When C6Cl4S4 [P21/c] is calculated with HSE06+D3(BJ), the calculated minimum direct band gap is 2.037 eV and the hole conductivity effective mass (directional harmonic mean) is 2.757 m0.
When ordered Cs$_{1.5}$Rb$_{0.5}$Te [P$\bar{4}$m2, no. 115] is calculated with PBEsol+D3(BJ), the calculated minimum direct band gap is 1.784 eV.
In experiments on SrHfO3 (Pnma), the band gap is 6.1 eV (film, spectroscopic ellipsometry). When strontium hafnate [Cmcm, no. 63] ((001) biaxial strain, ε = +1.5%) is calculated with DD-r2SCANH+SOC, the calculated minimum direct band gap is 5.855 eV.
Experimentally, unstrained SiO2 (P42/mnm) has an optical gap of 8.75 eV (single crystal, 290 K, optical absorption threshold). When silicon dioxide [P6$_{3}$22, no. 182] (ε_[0001] = -0.8%, uniaxial) is calculated with HSE06, the calculated minimum direct band gap is 7.341 eV, the strain energy is 0.773 meV per atom and the uniaxial stress (+ tensile, − compressive) is -1.829 GPa.
When CsAgBr$_{2}$ [P4/nmm, no. 129] is calculated with PBEsol, the calculated minimum direct band gap is 2.173 eV.
When ordered In$_{1.25}$Ga$_{0.25}$Al$_{0.5}$O$_{3}$ [P1, no. 1] ((100) biaxial strain, ε = +3%) is calculated with TM, the calculated minimum direct band gap is 1.871 eV.
We ran HISS on In$_{2}$SiS$_{2}$Se [P$\bar{1}$, no. 2] and found that its calculated minimum direct band gap is 2.183 eV and its hole conductivity effective mass (directional harmonic mean) is 0.667 m0.
When SrNbNO2 (I4/mcm) is measured, the band gap is 1.8 eV (perovskite, powder, UV-vis diffuse reflectance spectroscopy). When SrNbNO2 [I4/mcm] is calculated with MS2, the calculated minimum direct band gap is 0.529 eV.
We ran HSE06 on Mo$_{3}$Se$_{2}$S$_{2}$Te$_{2}$ [Cm, no. 8] (under 3 GPa pressure) and found that its calculated minimum direct band gap is 1.554 eV and its hole conductivity effective mass (directional harmonic mean) is 0.788 m0.
We ran HSE06 on a (0001) slab of Cs2ThI6 [P-3m1] (13.7 Å thick film) and found that its calculated minimum direct band gap is 4.191 eV.
We ran r2SCAN0 on C$_{22}$H$_{12}$S$_{2}$ [P1, no. 1] and found that its calculated minimum direct band gap is 2.475 eV.
When RbGaPH(11$\bar{2}$0) [P3m1, no. 156] (t$_{film}$ = 3.9 Å) is calculated with HSE06, the calculated minimum direct band gap is 2.825 eV.
When ordered CuGa$_{0.5}$Al$_{0.5}$O$_{2}$ [P$\bar{3}$m1, no. 164] (under 4 GPa pressure) is calculated with HSE06, the calculated minimum direct band gap is 3.889 eV.
We ran BLYP on Ag$_{2}$SnPbBr$_{6}$ [Cm, no. 8] (+2% biaxial (001) strain at constant perpendicular cell length) and found that its calculated minimum direct band gap is 2.617 eV.
When LuScCu$_{2}$O$_{2}$Se$_{2}$ [P4mm, no. 99] (under 10 GPa pressure) is calculated with LC-ωPBE, the calculated minimum direct band gap is 7.574 eV.
We ran GLLB-SC on TiSi3C4 [Amm2] (+2% biaxial strain in the (001) plane, other dimensions held) and found that its calculated minimum direct band gap is 2.791 eV.